Crystal  Symmetry  Method  Largest atomic moment [μB]  Magnetisation [T]  Size of the spin polarisation at Fermi level [%]  Lead of parallel spins over the best other order [meV per magnetic atom]  measured
NiAs-type CrSe  P63/mmc  DFT-r2SCAN  3.71  1.21  100  26.8  ordered moment = 2.9 μB (powder, for Cr, in the basal plane, neutron diffraction)